DFT results

According to DFT (PBEsol), B2 NiMn (+4.5% uniaxial deformation along [111], cell otherwise fixed) has a wavenumber of the lowest-lying optical phonon at the Brillouin zone centre (negative if imaginary) of 214.8 cm^-1.
At the PET-OMat-S (machine-learned potential) level, rhombohedral cesium erbium sulfide (CsErS2) (space group R-3m) ((0001)-plane biaxial strain: -1.2%) shows a wavenumber of the lowest-lying optical phonon at the Brillouin zone centre (negative if imaginary) of 51.88 cm^-1.
According to DFT (r2SCAN), orthorhombic magnesium platinum oxide (Mg2PtO4) (space group Cmmm) has a wavenumber of the lowest-lying optical phonon at the Brillouin zone centre (negative if imaginary) of 156.1 cm^-1, an orientation-averaged phonon thermal conductivity at room temperature of 25.24 W m-1 K-1 and an average lattice thermal conductivity of the isotopically pure crystal at room temperature of 25.87 W m-1 K-1.
According to DFT (r2SCAN), LiLa2NbO6 (space group P21/c) (+1.5% shear strain between [001] and [010]) has a wavenumber of the lowest-lying optical phonon at the Brillouin zone centre (negative if imaginary) of 69.13 cm^-1.
At the DFT (PBEsol) level, monoclinic Ba5Te3SSe (space group Cm) (applied [001]–[010] shear of +3.6%) shows a wavenumber of the lowest-lying optical phonon at the Brillouin zone centre (negative if imaginary) of 44.39 cm^-1.
According to PET-OMat-S (machine-learned potential), hexagonal AuCd5 intermetallic (space group P-62m) (remark: doubtful: it relaxed to a cell whose proportions differ from the given one's by over 8%) has a wavenumber of the lowest-lying optical phonon at the Brillouin zone centre (negative if imaginary) of 14.05 cm^-1.
At the DFT (r2SCAN) level, tetragonal indium aluminum nitride (In3Al2N5) (space group I-4m2) shows a wavenumber of the lowest-lying optical phonon at the Brillouin zone centre (negative if imaginary) of 87.88 cm^-1.
According to PET-OMat-S (machine-learned potential), Mg2Si (space group Fm-3m) has a wavenumber of the lowest-lying optical phonon at the Brillouin zone centre (negative if imaginary) of 257.0 cm^-1.
At the rVV10 level, monoclinic hafnium sulfide (HfS3) (space group P21/m) (+4.5% uniaxial deformation along [010], cell otherwise fixed) shows a wavenumber of the lowest-lying optical phonon at the Brillouin zone centre (negative if imaginary) of 65.33 cm^-1.
According to HISS, cubic TaAlRu4 intermetallic (space group F-43m) has a wavenumber of the lowest-lying optical phonon at the Brillouin zone centre (negative if imaginary) of -120.8 cm^-1.
According to hybrid DFT (HSE06), monoclinic CsK2RbAu2P2 (space group Pm) ((001)-plane biaxial strain: +2%) has a wavenumber of the lowest-lying optical phonon at the Brillouin zone centre (negative if imaginary) of 24.26 cm^-1.
At the PET-OMAD-S (machine-learned potential) level, tetragonal WPt2Cu intermetallic (space group P4/mmm) ((100)-plane biaxial strain: -1.5%) shows a wavenumber of the lowest-lying optical phonon at the Brillouin zone centre (negative if imaginary) of 102.1 cm^-1.
According to DFT (PBEsol), monoclinic Cu2GeO2 (space group C2/c) has a wavenumber of the lowest-lying optical phonon at the Brillouin zone centre (negative if imaginary) of 40.70 cm^-1, an ε_∞ (isotropic average) of 9.634 and a polarization-averaged long-wavelength refractive index of 3.104.
At the PET-OMAD-S (machine-learned potential) level, tetragonal Cd4SeTe3 (space group I-42m) shows a wavenumber of the lowest-lying optical phonon at the Brillouin zone centre (negative if imaginary) of 33.88 cm^-1.
According to DFT (PBEsol), hexagonal yttrium nickel antimonide (YNiSb) (space group P63/mmc) (in the YNiAs lattice) has a wavenumber of the lowest-lying optical phonon at the Brillouin zone centre (negative if imaginary) of -101.5 cm^-1.
According to MACE-MPA-0 (machine-learned potential), triclinic cesium mercury zirconium sulfide (Cs2Hg3Zr2S8) (space group P-1) has a wavenumber of the lowest-lying optical phonon at the Brillouin zone centre (negative if imaginary) of 23.47 cm^-1.
At the DFT (r2SCAN) level, monoclinic cesium lead zinc sulfide (Cs2PbZn2S4) (space group C2/m) shows a wavenumber of the lowest-lying optical phonon at the Brillouin zone centre (negative if imaginary) of 43.42 cm^-1, an ε_∞ (isotropic average) of 5.108 and a polarization-averaged long-wavelength refractive index of 2.260.
At the SevenNet-l3i5 (machine-learned potential) level, cubic TaPt3 intermetallic (space group Pm-3m) shows a wavenumber of the lowest-lying optical phonon at the Brillouin zone centre (negative if imaginary) of 63.84 cm^-1.
At the DFT (r2SCAN) level, tetragonal indium gallium phosphide (In2GaP3) (space group I-4m2) (pressurized to 4 GPa) shows a wavenumber of the lowest-lying optical phonon at the Brillouin zone centre (negative if imaginary) of 63.78 cm^-1, an orientation-averaged phonon thermal conductivity at room temperature of 42.52 W m-1 K-1, a lattice thermal conductivity κ_⊥ (normal to c) at room temperature of 46.98 W m-1 K-1 and an average lattice thermal conductivity of the isotopically pure crystal at room temperature of 43.60 W m-1 K-1.
At the SevenNet-l3i5 (machine-learned potential) level, rhombohedral Mg2AsSbO6 (space group R-3) shows a wavenumber of the lowest-lying optical phonon at the Brillouin zone centre (negative if imaginary) of -204.9 cm^-1.
At the BEEF-vdW level, MoSnS2Se2 (space group P-6m2) (remark: doubtful: it relaxed to a cell whose proportions differ from the given one's by over 8%) shows a wavenumber of the lowest-lying optical phonon at the Brillouin zone centre (negative if imaginary) of 16.01 cm^-1.
Experiment gives unstrained AlSb (F-43m) an electronic permittivity of 10.24. Experiment gives unstrained AlSb (cubic, F-43m) a refractive index of 3.2 (at 5000 nm). According to DFT (PBEsol), cubic AlSb ((110)-plane biaxial strain: -1.5%) has a wavenumber of the lowest-lying optical phonon at the Brillouin zone centre (negative if imaginary) of 317.0 cm^-1, an ε_∞ (isotropic average) of 11.85 and a polarization-averaged long-wavelength refractive index of 3.442.
At the DFT (PBEsol) level, orthorhombic In2GaBBi2Sb2 (space group Pmm2) shows a wavenumber of the lowest-lying optical phonon at the Brillouin zone centre (negative if imaginary) of 30.40 cm^-1.
At the PET-MAD-S 1.6 (machine-learned potential) level, SrCd4 (space group I4/mmm) (on the lattice of SrIn4) shows a wavenumber of the lowest-lying optical phonon at the Brillouin zone centre (negative if imaginary) of 36.34 cm^-1.
At the hybrid DFT (HSE06) level, tetragonal zirconium titanium niobium silicide (ZrTiNb2Si2) (space group P4mm) shows a wavenumber of the lowest-lying optical phonon at the Brillouin zone centre (negative if imaginary) of 141.1 cm^-1.
At the DFT (PBEsol) level, trigonal calcium niobium tin oxide (Ca3NbSn2O9) (space group P-3m1) shows a wavenumber of the lowest-lying optical phonon at the Brillouin zone centre (negative if imaginary) of -211.9 cm^-1.
At the DFT (PBEsol) level, Ca4PI5 (space group C2/m) shows a wavenumber of the lowest-lying optical phonon at the Brillouin zone centre (negative if imaginary) of 38.31 cm^-1, an ε_∞ (isotropic average) of 4.734 and a polarization-averaged long-wavelength refractive index of 2.176.
At the MACE-MPA-0 (machine-learned potential) level, tetragonal HfZrGeO6 (space group I4mm) shows a wavenumber of the lowest-lying optical phonon at the Brillouin zone centre (negative if imaginary) of -180.9 cm^-1.
According to rVV10, rhombohedral lead mercury selenide (PbHgSe2) (space group R3m) has a wavenumber of the lowest-lying optical phonon at the Brillouin zone centre (negative if imaginary) of 12.71 cm^-1.
At the DFT (PBEsol) level, In2GaAl2P5 (space group I-4m2) shows a wavenumber of the lowest-lying optical phonon at the Brillouin zone centre (negative if imaginary) of 58.19 cm^-1, an ε_∞ (isotropic average) of 9.807, an orientation-averaged phonon thermal conductivity at room temperature of 28.17 W m-1 K-1, a lattice thermal conductivity κ_⊥ (normal to c) at room temperature of 33.98 W m-1 K-1, an average lattice thermal conductivity of the isotopically pure crystal at room temperature of 28.45 W m-1 K-1 and a polarization-averaged long-wavelength refractive index of 3.132.
According to DFT (PBEsol), tetragonal B2NP (space group P-4m2) ((001)-plane biaxial strain: +1.6%) has a wavenumber of the lowest-lying optical phonon at the Brillouin zone centre (negative if imaginary) of 398.5 cm^-1, an orientation-averaged phonon thermal conductivity at room temperature of 76.52 W m-1 K-1, a lattice thermal conductivity κ_⊥ (normal to c) at room temperature of 77.67 W m-1 K-1, a κ_L,c(300 K) of 74.22 W m-1 K-1 and an average lattice thermal conductivity of the isotopically pure crystal at room temperature of 80.34 W m-1 K-1.
According to rev-vdW-DF2, cubic antiperovskite Ca3GeO (space group Pm-3m) has a wavenumber of the lowest-lying optical phonon at the Brillouin zone centre (negative if imaginary) of 106.8 cm^-1.